Computed values

kesterite-type Cu<sub>2</sub>ZnSiTe<sub>4</sub>, temperature: 300 / r²SCAN / maximum directional lattice thermal conductivity at 300 K from the Boltzmann transport equation with r2SCAN: 7.84 W/m-K / isotope-pure κ<sub>ph</sub> at T = 300 K, averaged over directions (BTE, r2SCAN): 8.02 W/m-K / four-phonon contribution to the total scattering rate of heat-carrying phonons at 300 K (BTE, r2SCAN): 13.1 % / thermal-conductivity-weighted median phonon mean free path at 300 K from r2SCAN BTE calculations: 133.1 nm / aa component of the lattice thermal conductivity tensor at 300 K (BTE with r2SCAN force constants): 7.84 W/m-K / κ<sub>L</sub> along b at 300 K (r2SCAN, phonon BTE): 7.84 W/m-K
monoclinic SrLaO<sub>2</sub>(O<sub>2</sub>) (Cm) / HSE06 / double refraction at 193 nm calculated from HSE06 hybrid-functional bands: 0.418 / HSE06 refractive index at 193 nm: 2.33
hexagonal TiO (titanium monoxide) (P-62m) / r2SCAN, with independent particles / extinction coefficient κ of the film at a wavelength of 193 nm: 0.38 / thin-film refractive index (n) at λ = 193 nm: 2.10
NbO(AsO4) (P4/n), Pr on Nb's site / HSE06 (remark: 4f levels left out) / (−2/−1) charge transition level above the VBM: 1.76 eV / (−2/−1) charge transition level below the CBM: 3.08 eV
(SiO<sub>2</sub>)<sub>0.658</sub>(La<sub>2</sub>O<sub>3</sub>)<sub>0.255</sub>(Al<sub>2</sub>O<sub>3</sub>)<sub>0.087</sub> glass / a learned potential / volumetric mass density: 4.064 g/cc / number density of atoms: 68.590 atoms/nm³ / mean cation coordination number: 5.251
tetragonal La<sub>2</sub>ZrIrP<sub>2</sub>O<sub>2</sub> (P-4m2) / r²SCAN / volume-normalized absorption cross section of a small nanosphere in water (400–700 nm): 8.3 μm²/μm³ / volume-normalized absorption cross section of a small nanosphere in water (700–1350 nm): 7.9 μm²/μm³
monoclinic Ra<sub>6</sub>Po<sub>5</sub> (C2/m) / r2SCAN+rVV10 / calculated E<sub>g</sub>: 0.13 eV
tetragonal HfCuGeSi (P4/nmm) / LDA / cell volume per atom: 15.0 Å³/atom
trigonal HfTaSi<sub>2</sub>C<sub>4</sub> (P3m1) / WC (remark: doubtful: it includes the strain energy of another functional's geometry) / formation energy: -0.06 eV per atom
monoclinic SrCeGe<sub>2</sub>O<sub>7</sub> (C2) / r²SCAN / number of 4p electrons per germanium atom in filled states: 1.0 / Ge 4p-band center vs. VBM (occupied states): -3.26 eV / number of 2p electrons per oxygen atom in filled states: 4.9 / O 2p-band center vs. VBM (occupied states): -1.55 eV
monoclinic BaFe<sub>2</sub>Nb<sub>2</sub>(PO<sub>4</sub>)<sub>6</sub> (P2<sub>1</sub>/c) / r2SCAN+U / dE_g/dP: 44.9 meV/GPa / calculated hydrostatic deformation potential of the gap (dE_g/dlnV): -5.68 eV / calculated hydrostatic deformation potential of the lowest direct gap (dE/d ln V): -5.65 eV / d ln M/d ln V: 0.02 / inverse volume compressibility: 126 GPa
Mo5B3 (I4/mcm) / r²SCAN / formation energy: -0.37 eV per atom
Ca2Al3 (Fdd2), (100) surface, 10.1 Å film / PBEsol / calculated E<sub>g</sub>: 0.00 eV
rhombohedral Na<sub>3</sub>Li<sub>3</sub>CdI<sub>8</sub> (R-3m) / r2SCAN+rVV10 / mean Bader charge on sodium atoms: 0.86 e / mean Bader charge on lithium atoms: 0.91 e / mean Bader charge on cadmium atoms: 0.91 e / mean Bader charge on iodine atoms: -0.78 e
Ca3WO6 (P21/c) / r2SCAN + SOC / spin-splitting energy ΔE (VB): 0.00 meV / spin-splitting coefficient α<sub>VB</sub>: 0.00 eV Å / conduction band spin-splitting energy: 0.00 meV / spin-splitting parameter α of the conduction band: 0.00 eV Å
tetragonal Rb<sub>2</sub>Cu<sub>2</sub>TiS<sub>4</sub> (P4<sub>2</sub>/mcm), H interstitial defect (H<sub>i</sub>), at the allowed chemical potentials that minimize its formation energy / r2SCAN with HSE06 band edges (remark: further charges may be stable) / charge-state +1 formation energy (E<sub>F</sub> at the VB maximum): 0.58 eV / charge-state 0 formation energy (E<sub>F</sub> at the VB maximum): 2.32 eV / charge-state -1 formation energy (E<sub>F</sub> at the VB maximum): 4.05 eV
triclinic Ca<sub>2</sub>B<sub>2</sub>O<sub>5</sub> (calcium pyroborate) (P-1) / r2SCAN + SOC / spin-splitting energy ΔE (VB): 0.00 meV / spin-splitting coefficient α<sub>VB</sub>: 0.00 eV Å / conduction band spin-splitting energy: 0.00 meV / spin-splitting parameter α of the conduction band: 0.00 eV Å
D024 HfPd3 (P63/mmc) / r²SCAN / real dielectric function ε<sub>1</sub>(633 nm): 27 / imaginary part of the dielectric constant at a wavelength of 633 nm: 26
rhombohedral Ag<sub>6</sub>PtF<sub>12</sub> (R-3) / r²SCAN / C15: -1.6 GPa
trigonal Li<sub>3</sub>AgSc<sub>4</sub>Se<sub>8</sub> (P-3m1) / PBEsol / cell volume per atom: 20.2 Å³/atom
monoclinic SrCuInSe<sub>3</sub> (P2<sub>1</sub>/m), 300 K / r2SCAN+rVV10 / lattice thermal conductivity along the a axis: 1.1 W/m-K / LTC along the b-axis: 1.9 W/m-K / κ<sub>lat</sub> (c axis): 1.3 W/m-K
monoclinic SbP<sub>2</sub>O<sub>6</sub>F (C2/c) / r2SCAN+rVV10 / closest P–O contact distance: 1.47 Å / closest Sb–O contact distance: 2.03 Å / closest Sb–F contact distance: 2.21 Å
hexagonal LaRh<sub>3</sub>B<sub>2</sub> (P6/mmm), compare: mixture / RPBE / volume V from the Hammer–Hansen–Nørskov functional (RPBE): 14.05 Å³/atom / RPBE formation energy: -0.656 eV per atom; vs experiment: volume = 13.63 Å³/atom (diffraction)
Fd-3m ZrW<sub>2</sub>(100)/R-3m Bi<sub>2</sub>Te<sub>3</sub>(0001) junction / r2SCAN+rVV10 / minimum atom–atom distance between film and substrate: 2.71 Å / interface dipole (ID): -0.818 eV
Zr2ON2 (I4/mmm), at 600 K / r²SCAN / lattice thermal conductivity: 10 W/m-K / isotopically pure lattice thermal conductivity: 10 W/m-K / κ<sub>lat</sub> (grain size 100 nm): 6.8 W/m-K / thermal diffusivity of the lattice: 4.8 mm²/s / C<sub>V</sub>: 2.14 MJ/(m³ K) / heat-capacity-weighted anharmonic linewidth (% of frequency): 4.2
tetragonal CsRbPdH<sub>4</sub> (P-4n2) / TPSS (remark: doubtful: it includes the strain energy of another functional's geometry) / ΔE<sub>mix</sub> vs. P42/mnm Cs<sub>2</sub>PdH<sub>4</sub> and P42/mnm Rb<sub>2</sub>PdH<sub>4</sub>: 5.085 meV per atom
rock-salt lead selenide (Fm-3m), Pb interstitial (Pb<sub>i</sub>) / r2SCAN+rVV10 with HSE06 band edges (remark: further charges may be stable) / (+1/+2) charge transition level above the VBM: 0.72 eV / (+1/+2) charge transition level below the CBM: 0.00 eV / (0/+1) charge transition level above the VBM: 0.72 eV / (0/+1) charge transition level below the CBM: 0.00 eV
orthorhombic BaCa<sub>2</sub>S<sub>3</sub> (Immm) / r²SCAN / calculated minimum direct band gap: 2.413 eV
YZr2Ni9 (P4/mmm), neutral Y vacancy, 48-atom cell, from the pure elements / PBEsol / energy of formation: 3.96 eV
triclinic NbI<sub>5</sub> (niobium pentaiodide) (P-1) / B3LYP (remark: it relaxed far from the starting structure) / calculated minimum direct band gap: 2.24 eV
amorphous WO3, Ce on W's site, mean over sites / r²SCAN (remark: the same calculation in HSE06 failed its lab check; a learned potential made the glass) / (−1/0) charge transition level above the VBM: 1.60 eV / (−2/−1) charge transition level above the VBM: 0.49 eV / (−3/−2) charge transition level above the VBM: 2.48 eV / (−2/0) charge transition level above the VBM: 1.04 eV
titanite (calcium titanium silicate) (C2/c), Ti vacancy (VTi), at the allowed chemical potentials that minimize its formation energy / r2SCAN with HSE06 band edges / charge-state -4 formation energy (E<sub>F</sub> at the VB maximum): 15.30 eV